Task: estimate the r2SCAN+rVV10 result for Y6SbAs2Se3 (space group C2/m).
Answer: shear modulus 50.4 GPa, Young's modulus 125 GPa, Poisson ratio 0.24, density 5.78 g/cm³, hydrostatic bulk modulus 79.3 GPa and universal anisotropy index 0.97

Q: What does r2SCAN+rVV10 give for TlPdSe (space group C2/m)?
A: The states at the Fermi level per eV per atom of its element (Tl 6s) is 0.058, the states at the Fermi level per eV per atom of its element (Tl 6p) is 0.13, the states at the Fermi level per eV per atom of its element (Pd 4d) is 0.075 and the states at the Fermi level per eV per atom of its element (Se 4p) is 0.067.

Q: What does DFT-HSE06 give for a random substitutional alloy of Cu2ZnSn0.25Ge0.75S4 (space group Pmn2_1)?
A: The calculated band gap is 1.61 eV.

Task: estimate the DFT-r2SCAN result for YPdAl3 (space group Pnma).
Answer: elastic constant (C44) 70.3 GPa, elastic constant (C55) 37.6 GPa and elastic constant (C66) 59.1 GPa

Q: What does DFT-HSE06 give for the Se 3d5/2 level in ordered GeTe0.5Se0.5 (space group R-3m)?
A: The binding energy from the valence band top is 53.35 eV.

Task: estimate the evGW0 from r2SCAN result for BeTe (space group F-43m).
Answer: least direct gap by evGW0 5.18 eV
When it is measured, the smallest direct gap is 4.1 eV (298 K).

Q: What does DFT-PBEsol give for Ti2NbCu (space group Fm-3m) (remark: without LO-TO splitting)?
A: The highest zone-center phonon frequency is 238 cm-1.

Q: What does DFT-r2SCAN give for Rb2K2ZrPo4 (space group Pnma)?
A: The volume is 46.5 Å³/atom.

Task: estimate the DFT-r2SCAN result for Mg14MnZn (space group P-6m2).
Answer: plasma frequency 5.10 eV, rms Fermi velocity 7.22 ×10⁵ m/s, resistivity times mean free path 14.9 ×10⁻¹⁶ Ω m², lowest plasma frequency 4.84 eV, highest plasma frequency 5.22 eV and resistivity times mean free path along best axis 14.2 ×10⁻¹⁶ Ω m²

Task: estimate the DFT-r2SCAN result for Mg3TcN4 (space group Pmn21).
Answer: mean Bader basin volume (Mg) 5.4 Å³, mean Bader basin volume (Tc) 12.2 Å³ and mean Bader basin volume (N) 18.4 Å³

Task: estimate the DFT-r2SCAN result for V3Fe4Al (space group Pmmm).
Answer: field gradient Vzz (Al) 1.40 ×10²¹ V/m², field gradient's asymmetry (Al) 0.46, quadrupole coupling size (Al) 4.95 MHz and highest NQR line (Al) 1.43 MHz

Task: estimate the DFT-r2SCAN result for PtZn2Ga (space group P6_3/mmc).
Answer: density 10.51 g/cm³, energy above competing phases 2 meV/atom, cohesive energy 3.33 eV/atom and states at Fermi level 0.21 per eV per atom

Task: estimate the DFT-HSE06 result for Sr2AuO2Cl (space group R-3m).
Answer: calculated smallest direct gap 3.816 eV

Task: estimate the DFT-r2SCAN result for NbCoZn (space group P-62m).
Answer: absorption of a small sphere in water (400 to 700 nm) 9.4 μm²/μm³ and absorption of a small sphere in water (700 to 1350 nm) 3.2 μm²/μm³

Q: What does DFT-r2SCAN give for Mg2Ru5AlP2 (space group P4/mbm)?
A: The nearest neighbours (Ru–P) is 2.26 Å, the nearest neighbours (Ru–Al) is 2.60 Å and the nearest neighbours (Mg–P) is 2.69 Å.

Q: What does DFT-r2SCAN give for Mg2Cu3Zn (space group P63/mmc)?
A: The volume is 14.4 Å³/atom.

Task: estimate the r2SCAN+U+rVV10 shifted to the HSE06 gap result for MgMn2Br6 (space group C2/m).
Answer: refractive index at long wavelengths 1.91, electronic permittivity 3.64, refractive index at 589 nm 1.95, birefringence at long wavelengths 0.040, birefringence at 589 nm 0.044 and Abbe number 32

Q: What does r2SCAN with spin–orbit coupling give for Na2Ga2O3 (space group C2/m)?
A: The valence spin splitting is 0.00 meV, the valence spin splitting coefficient α is 0.00 eV Å, the conduction spin splitting is 0.00 meV and the conduction spin splitting coefficient α is 0.00 eV Å.

Task: estimate the DFT-r2SCAN result for niobium dioxide (NbO2) (space group P2_1/c).
Answer: net magnetic moment 0.00 μB/atom

Q: What does DFT-r2SCAN give for M-yttrium tantalate?
A: The energy above hull is 0.0 meV/atom, the cohesive energy is 7.47 eV/atom, the density is 7.54 g/cm³ and the formation energy with spin-orbit coupling is -3.557 eV/atom.
In the lab, YTaO4 (C2/c) shows a formation enthalpy of -2067 kJ/mol (powder, 298 K, oxide melt solution calorimetry). In the lab, YTaO4 (phase not stated) shows a density of 7.5 g/cm³ (Nb-activated phosphor).

Q: What does r2SCAN with spin–orbit coupling give for negative charge carriers (e⁻) in SrAgTeF (space group P4/nmm)?
A: The Seebeck coefficient at 300 K (doping 1e+18 per cm³) is -323 μV/K, the Seebeck coefficient at 300 K (doping 1e+19 per cm³) is -144 μV/K and the Seebeck coefficient at 300 K (doping 1e+20 per cm³) is -40 μV/K.

Q: What does r2SCAN with spin–orbit coupling give for Nb3Se5Cl7 (space group P2_1/m)?
A: The valence spin splitting is 0.00 meV, the valence spin splitting coefficient α is 0.00 eV Å, the conduction spin splitting is 0.00 meV and the conduction spin splitting coefficient α is 0.00 eV Å.

Q: What does r2SCAN shifted to the HSE06 gap give for LiAcTeO5 (space group C2/c)?
A: The refractive index at long wavelengths is 1.87, the electronic permittivity is 3.48, the refractive index at 589 nm is 1.89, the birefringence at long wavelengths is 0.055, the birefringence at 589 nm is 0.057 and the Abbe number is 46.

Q: What does DFT-r2SCAN give for Mg2Ru5B4 (space group Pbam)?
A: The colour CIELAB (L*) is 75, the colour CIELAB (a*) is 2, the colour CIELAB (b*) is 1 and the colour CIELAB (C*) is 2.